Simulation summary

compound	symmetry	case	theory	remark	result	experiment
Ti2CoPt	P4/mmm	-	r²SCAN + spin-orbit coupling	-	orbital magnetic moment of titanium with spins along c -0.004 μB; orbital magnetic moment of cobalt with spins along c 0.047 μB; orbital magnetic moment of platinum with spins along c 0.007 μB; Ti orbital moment for magnetization along the a axis 0.005 μB	-
C14H14Br2N6O	P-1	-	r²SCAN+rVV10	-	average electron effective mass 16.00 m_0	-
As4 Ba1 Na2	C2/c	-	r²SCAN+rVV10	-	mean atomic volume 26.3 Å^3/atom	-
Hg2 S5 Se1 Zn4	R3m	-	HSE06	-	calculated electronic band gap 1.54 eV	-
PtSi3P2	P1	at 600 K	r2SCAN	-	phononic part of the thermal conductivity 13 W m⁻¹ K⁻¹; phonon thermal conductivity of the isotopically pure crystal 13 W m⁻¹ K⁻¹; κ_L at 100 nm grain size 5.3 W m⁻¹ K⁻¹; lattice thermal diffusivity (D_lat) 5.5 mm²/s; C_V 2.29 MJ/(m³ K); C_v-weighted anharmonic phonon linewidth as % of frequency 0.84	-
B-niobia	-	C_Nb center	DD-RSH-CAM	further charges may be stable	(3+/-) transition level above the valence band 2.58 eV; (3+/-) transition level below the conduction band 2.33 eV	-
GdSF	P4/nmm	-	r2SCAN	-	mean atomic volume 16.8 Å^3/atom	volume 16.75 Å³/atom (diffraction)
(10-1) Sc4 Si1 Te3 surface	P2/c	-	r²SCAN+rVV10	-	WF 3.57 eV	-
Ta2Cr3	I4/mmm	-	LDA	-	DOS within ~0.2 eV of E_F 0.696 states/eV per atom	-
Ir4 Y1 Zr1	F-43m	-	r2SCAN	-	DOS(E_F) 0.63 per eV per atom	-
Mn1 Ni1 Te4	P2/m	-	r²SCAN+rVV10	-	average net Bader charge per Ni atom 0.13 e; average net Bader charge per Mn atom 0.83 e; average net Bader charge per Te atom -0.24 e	-
Hf3 Sb1	I-4	-	r²SCAN+rVV10	-	bulk modulus 125 GPa	-
Al1 Mg2 Y3	P4/mmm	-	r2SCAN	-	resistivity ρ at 300 K 57.2 μΩ-cm	-
EuMg3SiN4	I41/a	-	r²SCAN shifted to the HSE06 gap	-	RI (long-wavelength limit) 2.20; ε_∞ 4.84; refractive index at 589 nm 2.46; long-wavelength Δn 0.051; birefringence at 589 nm 0.294; threshold energy for direct absorption of 1 per micrometer 2.26 eV	-
Co3 Si6 Sn2	C2/m	no spin	r2SCAN	-	mean atomic volume 15.4 Å^3/atom	-
amorphous Si56H34C10 at 2.097 g/cm³	-	-	r²SCAN+rVV10	a learned potential made the glass; the alloy has partly unmixed	Cahill minimum lattice thermal conductivity at 300 K 1.2 W m⁻¹ K⁻¹; Cahill–Pohl κ_min(T → ∞) 1.5 W m⁻¹ K⁻¹; longitudinal sound speed c_L 7.12 km s⁻¹; transverse sound velocity 3.98 km s⁻¹	-
Cd2MnI5Cl	Cm	+3% uniaxial strain along [100], other dimensions held	HSE06	-	highest spin moment of any atom 4.599 μB	-
Cr1 F6 In1	R-3	at 300 K	r²SCAN+U	-	lattice thermal conductivity κ_L in the a direction 5.5 W m⁻¹ K⁻¹; lattice thermal conductivity along the b axis 5.5 W m⁻¹ K⁻¹; κ_L along c 8.2 W m⁻¹ K⁻¹	-
W5Ti3	Pm	-	PBEsol	-	resistivity ρ at 300 K 103.2 μΩ-cm	-
Mn2 Mo1 Ta1	Fm-3m	double counting: fixed, bands: pbesol, kelvin: 600	PBEsol+DMFT at 600 K with a fixed double counting	-	proportion of states on the magnetic ions at the poorer edge of the DMFT band gap, defined as 0 if the gap is absent or set by a broad band 0.00 %	-
Ca1 Cu8 In3	R3m	-	r2SCAN	-	free-carrier plasma energy without interband screening 4.70 eV; smallest eigenvalue of the unscreened plasma frequency tensor 4.65 eV; position of the lowest plasmon resonance 12.46 eV; −ε_1/ε_2 at 633 nm 0.46; solar absorptance α_s (opaque) 32 %; daylight transmission at 10 nm thickness 20 %	-
Cs3KCu2As2	Pm	-	r²SCAN+rVV10	-	distance to the convex hull 13 meV/atom; cohesive energy 2.64 eV atom⁻¹; density ρ 4.61 g/cm³	-
As2Se3	P-1	holes	HSE06 + spin-orbit coupling	-	S (900 K, doping 1e+18 cm⁻³) 637 μV/K; S (900 K, doping 1e+19 cm⁻³) 439 μV/K; S (900 K, doping 1e+20 cm⁻³) 245 μV/K; S (900 K, doping 1e+21 cm⁻³) 79 μV/K	-
Ir1 S1 Sb1	Pca21	-	r2SCAN	-	frequency of the strongest Raman-active phonon 158 cm⁻¹; area % of the strongest Raman peak 25; differential Raman cross section per unit volume of the strongest line 2700 ×10⁻⁹ per cm per sr; spectrally integrated Raman efficiency (all bands) 11000 ×10⁻⁹ per cm per sr; average electronic permittivity ε_el 14.31	-
ordered Mg0.5Hg0.5SiP2	I-4	temperature: 900, carriers: holes, doping: 19	r2SCAN	-	hole mobility μ_h at 900 K along the second-highest-mobility axis (AMSET) 7 cm²/Vs; relative contribution of polar optical phonons to hole scattering in the pure crystal at 900 K 87 %; polar optical phonon scattering rate of holes in the pure crystal at 900 K 171.6 per ps; AMSET-calculated mobility at 900 K for a hole concentration of 10¹⁹ cm⁻³ 6 cm²/Vs; p-type conductivity at p = 10¹⁹ cm⁻³ and 900 K (AMSET) 10 S/cm; maximum p-type power factor along the best axis at 900 K from AMSET 29.1 μW/(cm K²)	-
ordered Sc0.5In0.25Al0.25N	R-3m	+1.5% biaxial strain in the (0001) plane	HSE06	-	calculated electronic band gap 2.54 eV	-
Ba1 Ge1 Pt1 Si2	I4mm	-	r2SCAN	-	wavelength of the reflectance dip 570 nm; dip reflectance 44 %	-
In4 Sn1 Sr5	P4/mmm	-	r2SCAN	-	DOS(E_F) 0.51 per eV per atom	-
Ag1 Al2 Au4 Mn1	R-3m	-	r2SCAN	-	G 19.0 GPa; modulus of elasticity 54.3 GPa; Poisson coefficient 0.43; density ρ 12.7 g/cm³; bulk modulus 131 GPa; universal anisotropy index A^U 15	-
Be1 Cd3 Te4	I-42m	electrons in the conduction band	HSE06 + spin-orbit coupling	-	S (300 K, doping 1e+18 cm⁻³) -236 μV/K; S (300 K, doping 1e+19 cm⁻³) -83 μV/K; S (300 K, doping 1e+20 cm⁻³) -24 μV/K	-
Ga1 Pt1 Tb1	Pnma	-	r2SCAN	-	gallium electric field gradient (V_zz) 7.84 ×10²¹ V/m²; Ga quadrupolar asymmetry parameter η_Q 0.14; magnitude of the Ga quadrupole coupling constant 32.4 MHz; max. NQR freq. (Ga) 16.3 MHz	-
Au1 Cr1 Cu1 Mn1	I-4m2	-	r2SCAN	-	G 58.7 GPa; modulus of elasticity 152 GPa; Poisson coefficient 0.29; density ρ 10.5 g/cm³; bulk modulus 122 GPa; universal anisotropy index A^U 1.1	-